Computed values

1. C₇H₅F₂NO (P2₁): r2SCAN+rVV10 B/G ratio 1.94, compressional wave velocity 3.76 km s⁻¹, shear-wave speed cs 2.07 km s⁻¹, Debye velocity 2.31 km s⁻¹, TD 324 K, minimum lattice thermal conductivity 0.97 W m⁻¹ K⁻¹
2. TeAsI (P6₃mc): LDA me* 0.19 m0
3. AlB2-type HfB₂: TPSS volume per atom 9.8 Å³/atom; vs measured: volume = 9.90 Å³/atom (diffraction)
4. (ClO2)GeF5 (C2221): r2SCAN+rVV10 mh* along c 19 m0
5. NbF₅ (C2/m): vdW-DF2 volume per atom 14.8 Å³/atom; vs measured: volume = 14.72 Å³/atom (diffraction)
6. Cr₂Tl (I4/mmm): mBEEF volume per atom 14.6 Å³/atom
7. Ca₂LaCuSe₄ (Cmcm): r2SCAN+rVV10 incompressibility 61 GPa
8. PbSc₂NpO₈ (Cmmm): r²SCAN dNN(Np–O) 2.02 Å, dNN(Pb–O) 2.07 Å, dNN(Sc–O) 2.09 Å
9. K5OBr2Cl (Immm): r2SCAN+rVV10 shifted to the HSE06 gap zero-frequency electronic refractive index 1.58, high-frequency dielectric constant ε∞ 2.50, real part of the complex refractive index at 589 nm 1.61, Δn(λ → ∞) 0.013, birefringence value (Δn) at λ = 589 nm 0.014, direct-transition absorption onset at α = 1 × 10⁴ cm⁻¹ 3.16 eV
10. cubic ZnS (110) covered by cubic Mo₃Si (110): r2SCAN+rVV10 minimum distance across the interface d_min 2.36 Å, interfacial dipole -0.574 eV
11. In₂CrF₈ (C2/m): r2SCAN+U effective density of states in the valence band at room temperature 3.2e+20 per cm³, splitting between the top valence band and the next same-spin band 0.96 eV
12. Li₂ZnGeS₄ (Pc): r²SCAN Zn-site Vzz -0.89 ×10²¹ V/m², asymmetry parameter η of the Zn EFG tensor 0.58, magnitude of the Zn quadrupole coupling constant 2.62 MHz, max. NQR freq. (Zn) 0.744 MHz, Ge-site Vzz 0.50 ×10²¹ V/m², asymmetry parameter η of the Ge EFG tensor 0.68
13. Mg₃MoN₄ (Pmn2₁), N self-interstitial: DD-RSH-CAM (remark: further charges may be stable) transition level ε(3+/2+) measured from the VBM 0.43 eV, transition level ε(3+/2+) measured down from the CBM 4.68 eV, transition level ε(2+/+) measured from the VBM 1.02 eV, transition level ε(2+/+) measured down from the CBM 4.09 eV, transition level ε(+/0) measured from the VBM 1.92 eV, transition level ε(+/0) measured down from the CBM 3.19 eV
14. TaCu3 (Pm-3m): HSE12 lowest q = 0 optical phonon frequency ν_opt (minus sign if imaginary) 87.15 cm-1
15. GaSi2PO2N4 (P1), temperature: 300: Boltzmann equation in PET-MAD, on a structure that the potential relaxed and DFT didn't coherence (tunnelling) conductivity normalised to total κL at room temperature (BTE, MLIP force constants) 0.38 %, τ_4ph⁻¹/τ_tot⁻¹ for heat-carrying phonons at room temperature (machine-learned potential, Boltzmann equation) 6.1 %, κ-weighted median phonon MFP (MLIP, BTE, 300 K) 153.8 nm, κL along a at room temperature (MLIP, BTE) 33.74 W m⁻¹ K⁻¹, κph,b (300 K, MLIP + BTE) 27.46 W m⁻¹ K⁻¹, lattice thermal conductivity along the c axis at room temperature (BTE, MLIP) 32.55 W m⁻¹ K⁻¹
16. BaSe2S (P-421m): r2SCAN + spin-orbit coupling (remark: The undoped crystal's own electrons and holes change the coefficient by 10 μV/K or more up to 10¹⁸ per cm³ at 900 K, and the second set's often at heavier doping and lower temperature too. Those values hang on the gap, and on giving electrons and holes the same relaxation time. r2SCAN usually makes a gap too narrow. HSE06 gives these bands a gap of 1.86 eV) 600 K conductivity-to-relaxation-time ratio (undoped) 3.5e-05 ×10¹⁸ per Ω m s, 900 K conductivity-to-relaxation-time ratio (undoped) 0.0043 ×10¹⁸ per Ω m s
17. antiperovskite Ba₃SnO: HSE computed Eg 0.00 eV
18. CaSeO3 (Pnma), at 600 K: r²SCAN Λ_median of heat-carrying phonons 8.9 nm, median group velocity vg of the heat carriers 2.5 km s⁻¹, median heat-carrier lifetime 3.2 ps
19. Ba2SeH2 (P-3m1), at 4 GPa: DD-r2SCANH computed Eg^dir 3.825 eV
20. SrCu₂Zn₉ (I4₁/amd): r²SCAN C_abs/V of a small sphere in water (400–700 nm) 12 μm²/μm³, C_abs/V of a small sphere in water (700–1350 nm) 3.6 μm²/μm³
21. CaMg₂Au₄ (I4/mmm): r²SCAN plasma energy ħω_p along a 5.6 eV, ħω_p,c 5.1 eV
22. wurtzstannite Cu₂MnGeS₄: r²SCAN formation energy -0.59 eV/atom
23. Hf on top of Ge (001): r2SCAN with HSE06 band edges electron Schottky barrier 0.351 eV, hole Schottky barrier 0.302 eV; vs measured: Hf on Ge: Schottky barrier for electrons = 0.64 eV (300 K, n-type, highest reported value)
24. YPd₃Pt₂ (R3̄m): r²SCAN Y-site Vzz -2.06 ×10²¹ V/m², asymmetry parameter η of the Y EFG tensor 0.00, Pd-site Vzz 9.77 ×10²¹ V/m², asymmetry parameter η of the Pd EFG tensor 0.47, magnitude of the Pd quadrupole coupling constant 156 MHz, max. NQR freq. (Pd) 45.0 MHz
25. La4BiNSe2 (Cmcm): r2SCAN+rVV10 colour parameter L* 61, a* (CIELAB colour) -2, colour coordinate b* -3, CIELAB chroma C* 4
26. C6H11N7O4 (P-1): r2SCAN+rVV10 shifted to the HSE06 gap direct-transition absorption onset at α = 1 × 10⁴ cm⁻¹ 3.83 eV, computed offset of the absorption onset above the band gap 0.12 eV, direct-transition absorption onset at α = 10 × 10⁴ cm⁻¹ 4.33 eV, direct absorption coefficient at 589 nm 0.00 per μm, theoretical maximum power conversion efficiency of a 0.5 μm thick solar cell from direct absorption 0.1 %
27. MnSb₄SeS₆ (C2/m): HSE computed Eg 1.01 eV
28. Hf3Ni2Ru (P4/mmm): r²SCAN average interband dielectric loss factor ε″ over the 800–2500 nm band 33
29. Si₂PoSe₃ (Cm): r2SCAN+rVV10 me* 0.58 m0
30. K2NaRuF6 (P21/c): r²SCAN dNN(Ru–F) 1.98 Å, dNN(Na–F) 2.21 Å, dNN(K–F) 2.73 Å
31. Ca₂AcBiO₆ (R3): r²SCAN computed Eg 2.34 eV
32. BaLa₄Ti₄O₁₅ (P3c1): r2SCAN shifted to the HSE06 gap n(E ⊥ c) at 589 nm 2.31, index of refraction for c-polarized light (589 nm) 2.18